Crystal, Symmetry, Method, Result, observed
rhombohedral Ac1 N3 W1, #161, r2SCAN shifted to the HSE06 gap, refractive index at 589 nm (across c) 3.65; refractive index at 589 nm (along c) 3.20, -
triclinic C20H20N4O6S2, #2, r2SCAN+rVV10 shifted to the HSE06 gap, refractive index at 589 nm (at 40° from a) 1.58; refractive index at 589 nm (at 32° from c) 1.95; refractive index at 589 nm (at 10° from b) 2.10, -
C4H11AuBIN2, P-1, r2SCAN+rVV10 shifted to the HSE06 gap, refractive index at 589 nm (at 16° from b) 1.86; refractive index at 589 nm (nearly perpendicular to the ab plane) 1.97; refractive index at 589 nm (along a) 2.26, -
CsRbPbBr4, I4mm, r2SCAN+rVV10 shifted to the HSE06 gap, refractive index at 589 nm (across c) 2.04; refractive index at 589 nm (along c) 1.90, -
triclinic Cl6 Cr1 Sr1 Tl2, #2, r2SCAN+U+rVV10 shifted to the HSE06 gap, refractive index at 589 nm (at 18° from c) 1.84; refractive index at 589 nm (at 34° from b) 1.86; refractive index at 589 nm (at 36° from a) 1.86, -
C14H15ClO2, P21, r2SCAN+rVV10 shifted to the HSE06 gap, refractive index at 589 nm (along b) 1.63; refractive index at 589 nm (at 16° from a) 1.73; refractive index at 589 nm (at 22° from c) 1.84, -
triclinic Cd1 Np4 O12, #2, r2SCAN shifted to the HSE06 gap, refractive index at 589 nm (at 46° from b) 2.09; refractive index at 589 nm (at 5° from c) 2.17; refractive index at 589 nm (at 22° from a) 2.22, -
BaPb2MnBr8, P2/m, r2SCAN+U+rVV10 shifted to the HSE06 gap, refractive index at 589 nm (at 35° from c) 2.08; refractive index at 589 nm (at 35° from a) 2.12; refractive index at 589 nm (along b) 2.13, -
monoclinic F6 Na2 Np1, #5, r2SCAN shifted to the HSE06 gap, refractive index at 589 nm (at 21° from b) 1.54; refractive index at 589 nm (at 41° from a) 1.54; refractive index at 589 nm (along c) 1.56, -
monoclinic C4 Fe3 O12 Tl1, #5, r2SCAN+U shifted to the HSE06 gap, refractive index at 589 nm (at 29° from a) 1.77; refractive index at 589 nm (at 11° from c) 2.03; refractive index at 589 nm (along b) 2.32, -
orthorhombic Ba1 Cd1 P2 Rb2, #26, r2SCAN+rVV10 shifted to the HSE06 gap, refractive index at 589 nm (along a) 3.69; refractive index at 589 nm (along b) 3.14; refractive index at 589 nm (along c) 3.62, -
Co2V3W(PO4)6, P1, r2SCAN+U shifted to the HSE06 gap, refractive index at 589 nm (at 29° from c) 1.90; refractive index at 589 nm (at 10° from a) 1.94; refractive index at 589 nm (at 47° from b) 2.03, -
rhombohedral As2 Ba2 O8 Pb1, #166, r2SCAN shifted to the HSE06 gap with spin–orbit coupling, refractive index at 589 nm (across c) 1.95; refractive index at 589 nm (along c) 1.98, -
monoclinic Ag3 Br2 F6 U1, #12, r2SCAN+U shifted to the HSE06 gap, refractive index at 589 nm (at 41° from c) 1.77; refractive index at 589 nm (along b) 1.86; refractive index at 589 nm (at 43° from a) 1.89, -
triclinic Au1 Cs1 H6 Si1, #1, r2SCAN shifted to the HSE06 gap, refractive index at 589 nm (at 29° from a) 1.81; refractive index at 589 nm (at 6° from b) 1.83; refractive index at 589 nm (at 47° from c) 1.88, -
rhombohedral Ba3 Ir1 Nd1 O6, #167, r2SCAN shifted to the HSE06 gap, refractive index at 589 nm (across c) 2.17; refractive index at 589 nm (along c) 2.35, -
tetragonal Mn1 Se4 Sn1 Tl2, #121, r2SCAN+rVV10 shifted to the HSE06 gap, refractive index at 589 nm (across c) 3.55; refractive index at 589 nm (along c) 3.80, -
super-tetragonal BiFeO3, -, r2SCAN+U shifted to the HSE06 gap, refractive index at 589 nm (across c) 2.50; refractive index at 589 nm (along c) 2.44, "BiFeO3 (R3c): refractive index 2.91 (at 1550 nm, 298 K, polycrystalline film, spectroscopic ellipsometry); BiFeO3 (rhombohedral 3m perovskite, R3c): refractive index 2.836 (film, 47 nm, at 800 nm, in the basal plane, spectroscopic ellipsometry)"
monoclinic Cd1 Cs1 F6 Hg1, #12, r2SCAN shifted to the HSE06 gap, refractive index at 589 nm (at 6° from a) 2.07; refractive index at 589 nm (along b) 1.61; refractive index at 589 nm (nearly perpendicular to the ab plane) 1.96, -
triclinic MnCmGeO5, #2, r2SCAN+U shifted to the HSE06 gap, refractive index at 589 nm (at 35° from a) 2.00; refractive index at 589 nm (at 21° from b) 2.07; refractive index at 589 nm (along c) 2.18, -
rhombohedral Co1 F6 Mo1, #148, r2SCAN+U shifted to the HSE06 gap, refractive index at 589 nm (across c) 1.67; refractive index at 589 nm (along c) 1.68, -
monoclinic Li2 Mg1 O4 Pd1, #10, r2SCAN shifted to the HSE06 gap, refractive index at 589 nm (at 40° from a) 2.28; refractive index at 589 nm (along b) 2.46; refractive index at 589 nm (at 21° from c) 2.52, -
triclinic C24H32Cl2N8O2Pt, #2, r2SCAN+rVV10 shifted to the HSE06 gap, refractive index at 589 nm (at 39° from b) 1.69; refractive index at 589 nm (at 46° from c) 1.83; refractive index at 589 nm (at 44° from a) 2.03, -
Na2Cd(PO4)F, Pnma, r2SCAN shifted to the HSE06 gap, refractive index at 589 nm (along a) 1.60; refractive index at 589 nm (along b) 1.61; refractive index at 589 nm (along c) 1.60, -
orthorhombic Ba1 Co1 La2 O5, #71, r2SCAN+U shifted to the HSE06 gap, refractive index at 589 nm (along a) 2.13; refractive index at 589 nm (along b) 2.09; refractive index at 589 nm (along c) 2.13, -
triclinic C9H8Cl3NO2, #2, r2SCAN+rVV10 shifted to the HSE06 gap, refractive index at 589 nm (at 12° from b) 1.58; refractive index at 589 nm (at 45° from a) 1.87; refractive index at 589 nm (at 23° from c) 1.98, -
monoclinic Cl6 Sn1 V2, #12, r2SCAN+U+rVV10 shifted to the HSE06 gap, refractive index at 589 nm (at 37° from a) 1.97; refractive index at 589 nm (along b) 2.07; refractive index at 589 nm (at 48° from c) 2.11, -
monoclinic As2 Co2 O7, #8, r2SCAN+U shifted to the HSE06 gap, refractive index at 589 nm (at 26° from a) 1.89; refractive index at 589 nm (at 38° from c) 1.90; refractive index at 589 nm (along b) 1.91, -
KRa2Cr2F11, I4/mmm, r2SCAN+U shifted to the HSE06 gap, refractive index at 589 nm (across c) 1.50; refractive index at 589 nm (along c) 1.49, -
orthorhombic Ni1 O4 Pt1 Zn1, #74, r2SCAN+U shifted to the HSE06 gap, refractive index at 589 nm (along a) 2.29; refractive index at 589 nm (along b) 2.43; refractive index at 589 nm (along c) 2.39, -
Ba2YTaS6, R-3m, r2SCAN+rVV10 shifted to the HSE06 gap, refractive index at 589 nm (across c) 3.61; refractive index at 589 nm (along c) 3.49, -
BaCr2O7, C2/c, r2SCAN shifted to the HSE06 gap, refractive index at 589 nm (at 37° from c) 2.09; refractive index at 589 nm (along b) 2.11; refractive index at 589 nm (at 40° from a) 2.12, -